Nb2PtSe4S2 in C2/m by r2SCAN+rVV10 -> D(E_F) with spin-orbit interaction 0.16 per eV per atom
amorphous As24Se76 by r2SCAN+rVV10 (remark: a learned potential made the glass; this method failed its lab check; its conductivities tend to be low) -> Allen–Feldman κ at 100 K 0.130 W/m-K, Allen–Feldman κ at 150 K 0.137 W/m-K, Allen–Feldman κ at 200 K 0.140 W/m-K, Allen–Feldman κ at 250 K 0.141 W/m-K, Allen–Feldman κ at 400 K 0.143 W/m-K, Allen–Feldman κ at 500 K 0.144 W/m-K
gamma-GaSe in R3m, +0.5% uniaxial strain along [11-20] by HSE06+D3 -> calculated E_g^dir 1.854 eV, hole conductivity effective mass (directional harmonic mean) 0.356 m₀; vs measured: GaSe (phase not stated): hole mass = 0.5 m_e (density-of-states, approximate value, p-type, Hall constant); unstrained GaSe (R3m): band gap = 2.1 eV (Photoluminescence)
TmIn3(111) [Pm-3m] deposited on MoS2(0001) [R3m] by r2SCAN+rVV10 (remark: this method failed a lab check: work of separation) -> separation work 0.65 J/m²
Ni2VO3(PO4) in Cm by r2SCAN+U -> elastic constant C46 3.2 GPa
garnet-type Ca3In2Si3O12, magnesium substituting for indium, under the most favorable growth conditions for the defect by r2SCAN with HSE06 band edges (remark: further charges may be stable) -> ΔE_f(q = 0) with the Fermi energy at the VBM 1.23 eV, ΔE_f(q = -1) with the Fermi energy at the VBM 2.75 eV
Na2CuFeO4 in P2/m by r2SCAN+U -> formation enthalpy -1.46 eV per atom
WB(001) [I4_1/amd] deposited on TaN(100) [Fm-3m] by r2SCAN+rVV10 -> separation work 4.46 J/m², closest atomic contact across the interface 2.38 angstrom, contact potential difference 1.55 eV
Li2PbHgBr6 in R3 by r2SCAN+rVV10 -> mean atomic volume 27.4 Å3/atom
Y4Pb3Si5 in C2 by DFT-r2SCAN -> formation enthalpy -0.35 eV per atom
Mg5Ga6 in Cmmm by DFT-r2SCAN -> bulk modulus B 53 GPa
LaPd6Si4 in P-6m2 by DFT-r2SCAN -> bulk modulus B 165 GPa
Pb2SnSTe2 in P-3m1, selenium substituting for sulfur, 1/4 substitution by DFT-PBEsol -> calculated energy of the lowest unoccupied state relative to the highest occupied state 0.127 eV
K2LiAlH6 in R-3m, hydrogen self-interstitial by DFT-HSE06 -> E(+/-) - E_VBM 2.72 eV, E_CBM - E(+/-) 0.97 eV
Ca3V2O8 in R-3m, (11-20) surface by r2SCAN+rVV10 -> surface energy σ 0.91 J/m²
ScMg4Ag5 in P4/mmm by DFT-r2SCAN -> unscreened plasma frequency 6.12 eV, rms electron group velocity at E_F 8.51 ×10⁵ m/s, ρλ 11.8 ×10⁻¹⁶ Ω m², ω_p,min 5.46 eV, ħω_p (max) 6.43 eV, ρλ along the most favorable axis 10.4 ×10⁻¹⁶ Ω m²